Formula, Space group, Case, Functional, V/N [Å³/atom], experimental value
EuRh2P2, I4/mmm, -, r2SCAN, 17.6, -
B1 Hf3 Pb1, "Pm3̄m, cubic", -, r²SCAN+rVV10, 19.3, -
double perovskite Ba₂LuNbO₆, -, -, PBE, 15.0, -
Ag1 Ge1 Li1, "P6₃/mmc, hexagonal", -, LDA, 16.0, -
FePdF5, C2/c, -, r2SCAN, 13.3, -
Al1 Mo3, "P4/mmm, tetragonal", -, PBEsol, 15.1, -
rock-salt LaTe, -, -, PBEsol, 32.6, volume 32.91 Å³/atom (diffraction)
F1 Nb1 O2, "Imma, orthorhombic", -, r2SCAN, 14.5, -
hcp Sc, P63/mmc, -1.5% uniaxial strain along [0001], PET-OMAD-S (machine-learned potential), 23.5, unstrained Sc (P63/mmc): volume 24.81 Å³/atom (diffraction)
As1 Nb1 Si1, "P4/nmm, tetragonal", -, PBE, 16.3, volume 16.04 Å³/atom (diffraction)
RuC, F-43m, -, r2SCAN, 11.6, -
Hg4S3Se, Amm2, -, PET-OMat-S (machine-learned potential), 27.9, -